Crystal & Symmetry & System & lab value & Theory & Mean atomic volume [A^3/atom] \\
\hline
Ga3Sn2 & R-3m, No. 166 & - & - & DFT-PBEsol & 22.1 \\
Rb3TbY2S6 & C2/m, No. 12 & - & - & r²SCAN+rVV10 & 27.0 \\
Rb4AuI3 & Cmmm, No. 65 & - & - & DFT-r2SCAN & 48.7 \\
LaCu2ZnGa & I-4m2, No. 119 & - & - & DFT-r2SCAN & 18.2 \\
ordered Cd0.5Hg0.25Mg0.25Te & Cm, No. 8 & - & - & DFT-PBEsol & 34.1 \\
copper(II) hexafluorozirconate & I4/m, No. 87 & - & - & DFT-r2SCAN & 15.7 \\
LiCdN & R3m, No. 160 & - & - & DFT-PBEsol & 14.2 \\
Ba2Hf3O8 & C2/m, No. 12 & - & - & PBE0 & 16.4 \\
MnTeSe & P3m1, No. 156 & - & - & r²SCAN+rVV10 & 23.4 \\
Na2PdH2 & I4/mmm & - & - & r²SCAN+rVV10 & 13.8 \\
YAuAg & I4mm, No. 107 & - & - & DFT-PBEsol & 20.3 \\
ordered InP0.5As0.5 & Pm, No. 6 & - & - & GFN1-xTB (tight binding) & 27.3 \\
SrCaY4O8 & F-43m & - & - & DFT-r2SCAN & 16.3 \\
K2PbSnBi2 & P3m1, No. 156 & - & - & DFT-PBEsol & 38.3 \\
TiIrO4 & I4_1md, No. 109 & - & - & MACE-MPA-0 (machine-learned potential) & 11.0 \\
KCu4(PO4)3 & P-1 & - & volume 11.85 Å³/atom (diffraction) & r²SCAN+U & 11.9 \\
CaLaSn6 & P4/mmm, No. 123 & - & - & DFT-r2SCAN & 27.1 \\
Hg2Cd4S3Se3 & P3m1, No. 156 & at a pressure of 2 GPa & - & Stillinger-Weber (force field) & 25.5 \\
Sc2CuSi3 & Fmmm, No. 69 & - & - & DFT-r2SCAN & 16.4 \\
Cu2ZnSiSe2Te2 & Fmm2, No. 42 & - & - & DFT-r2SCAN & 23.8 \\
dilithium peroxide & P4_2/mnm, No. 136 & at a pressure of 20 GPa & LiO (P63/mmc) at ambient pressure: volume 8.37 Å³/atom (diffraction) & DFT (LDA) & 6.8 \\
Cr5Si & Cmmm, No. 65 & - & - & DFT-r2SCAN & 11.2 \\
La4As & Pm-3m, No. 221 & - & - & DFT-PBEsol & 37.9 \\
SnSTe & C2/m, No. 12 & - & - & r²SCAN+rVV10 & 28.7 \\
AgCoF4 & C2/m, No. 12 & - & - & r²SCAN+U & 13.6 \\
TaRuNiAl & F-43m, No. 216 & - & - & PET-OMat-S (machine-learned potential) & 14.3 \\
plumbous oxide & Imma, No. 74 & - & PbO (P4/nmm): volume 19.83 Å³/atom (295 K, diffraction) & DFT-HSE06 & 22.6 \\
EuPd2P2 & I4/mmm, No. 139 & - & - & DFT-r2SCAN & 17.1 \\
K2NaLaF6 & I4/m & +1.5% biaxial strain in the (001) plane & - & DFT-r2SCAN & 17.9 \\
C4H9CdCl3N2O & P21/c & - & volume 12.58 Å³/atom (293 K, diffraction) & r²SCAN+rVV10 & 11.9 \\
α-PbO2-type tin(IV) oxide & - & -2.4% axial strain in the [001] direction & unstrained SnO2 (P42/mnm): volume 11.91 Å³/atom (diffraction) & DFT-r2SCAN & 11.8 \\
SrIrO4 & Pnma, No. 62 & - & - & DFT-r2SCAN & 15.5 \\